First-principles data

[r2SCAN meta-GGA] Pt6ZnAl in P4/mmm: volume = 14.7 Å³ per atom
[r²SCAN+rVV10] BiSeO2 in P4/nmm: volume = 16.7 Å³ per atom
[r²SCAN+rVV10] BeGaSiP3 in P21: volume = 17.7 Å³ per atom
[r2SCAN meta-GGA] SrY2BiSe6 in P1: volume = 31.0 Å³ per atom
[MACE-MPA-0 (machine-learned potential)] NaSr4Ta3O12 in Im-3m: volume = 13.9 Å³ per atom
[HSE06 hybrid DFT] Ag2HgGeTe2Se2 in C2: volume = 29.4 Å³ per atom
[r2SCAN meta-GGA] ordered Cu3Sn0.5Ge0.5 in Pmm2: volume = 13.2 Å³ per atom
[r²SCAN+U] Gd2PuO6 in Immm: volume = 12.9 Å³ per atom
[GGA-PBEsol] HfNi5As in P4/mmm: volume = 12.7 Å³ per atom
[r2SCAN meta-GGA] ZrRhIn2 in I4/mmm: volume = 19.6 Å³ per atom
[r2SCAN meta-GGA] Hf2NbTl in P4/mmm: volume = 21.1 Å³ per atom
[BEEF-vdW] Hg3SeTe2 in I-4m2, [100] axis strained uniaxially by -0.75%: volume = 36.1 Å³ per atom
[r2SCAN meta-GGA] TiZnGaAl in Pmmm: volume = 14.9 Å³ per atom
[r2SCAN meta-GGA] FeCo10B3 in Fm-3m: volume = 9.9 Å³ per atom
[r²SCAN+rVV10] NbSn2 in I4/mcm: volume = 22.2 Å³ per atom; vs measured: NbSn2 (Fddd): volume = 22.19 Å³/atom (diffraction)
[PET-OMat-S (machine-learned potential)] ordered Sn0.8Ge0.2Te in I4: volume = 32.1 Å³ per atom
[r2SCAN meta-GGA] In3Al2P2N2As in Pm, [001] axis strained uniaxially by +3%: volume = 19.8 Å³ per atom
[r2SCAN meta-GGA] Li2MnAlS4 in P2/m: volume = 16.1 Å³ per atom
[r2SCAN meta-GGA] LiLaRh2As2 in P-3m1: volume = 17.7 Å³ per atom
[GGA-PBEsol] LaMn2SiN in Cmcm, [100] axis strained uniaxially by +0.75%: volume = 14.4 Å³ per atom
[HSE06 hybrid DFT] Mg2La8Ag4ZnCu in P2/m: volume = 28.5 Å³ per atom
[HSE06 hybrid DFT] V2MoO8 in C2/m, under 8 GPa pressure: volume = 11.8 Å³ per atom; vs measured: V2MoO8 (Cmm2) at ambient pressure: volume = 13.18 Å³/atom (diffraction)
[r2SCAN meta-GGA] TaCuSi in Imma: volume = 13.3 Å³ per atom
[r²SCAN+rVV10] Cr2Ge3O12 in I-4: volume = 15.6 Å³ per atom
[r2SCAN meta-GGA] L21 Co2MnSi: volume = 10.9 Å³ per atom; vs measured: volume = 11.09 Å³/atom (diffraction)
[r²SCAN+D4] BaAs2O4 in R-3m: volume = 16.8 Å³ per atom
[GGA-PBEsol] NiVO4 in C2/m, [010] axis strained uniaxially by -1.5% (remark: doubtful): volume = 10.7 Å³ per atom
[MACE-MPA-0 (machine-learned potential)] Zn2GaMg in Pmma, [001] axis strained uniaxially by +2%: volume = 17.3 Å³ per atom
[GGA-PBEsol] Ca3Ag2F8 in P2/m: volume = 17.8 Å³ per atom
[BEEF-vdW] NiPTe in P3m1: volume = 19.3 Å³ per atom
[r2SCAN meta-GGA] ZrPt7Ge2 in I4/mmm: volume = 16.4 Å³ per atom
[LAK] Ba2Sc2O5 in P4/mmm: volume = 16.2 Å³ per atom